DFT results

PET-OMat-S (machine-learned potential) gives Al_Si in thortveitite-type Y2Si2O7 (1 in 6) an energy of substitution of 1.8 eV.
r2SCAN meta-GGA predicts that the (100) surface of TlSe-type TlInS2 (I4/mcm) (11.6 Å film) has a surface IP of 6.1 eV.
r2SCAN meta-GGA gives LaGaGe (I41md) a magnetic moment per atom of 0.0 μ_B/atom.
When unstrained Ta (Im-3m) is measured, the plasma energy is 7.2 eV (295 K, Drude fit) and the plasma energy is 6.2 eV. DFT (PBEsol) predicts that bcc Ta (-0.5% biaxial strain in the (001) plane) has a density of states N(E) averaged over approximately E_F ± 0.2 eV of 1.300 states/eV per atom, a mean Fermi speed of 6.147 10⁵ m/s, a directionally averaged bare plasma frequency of 9.133 eV, an unscreened plasma energy in the basal plane of 9.182 eV, a Drude ħω_p (c-axis component) of 9.035 eV and a direction-averaged resistivity scaling figure of merit (ρ_0λ) of 4.116 10⁻¹⁶ Ω m².
a learned potential, Reuss's bound at 300 K, on a structure that the potential relaxed and DFT didn't gives InMo3Te3 (P63/m) a MLIP-predicted bulk modulus (Reuss average) at 300 K of 33.4 GPa.
Experiment gives unstrained Sn (Fd-3m) a volume of 34.19 Å³/atom (diffraction). PET-OMAD-S (machine-learned potential) gives alpha-Sn (Fd-3m) (+1.5% biaxial strain in the (110) plane) an atomic volume of 35 Å³ per atom.
r2SCAN+rVV10 gives CaN2 (Pa-3) a formation enthalpy of -0.6 eV per atom.
Measurements on Cs2AgSbCl6 (Fm-3m) at ambient pressure find a volume of 30.32 Å³/atom (213 K, diffraction). MACE-MPA-0 (machine-learned potential) gives Cs2AgSbCl6 double perovskite (Fm-3m) (at 6 GPa) an atomic volume of 27 Å³ per atom.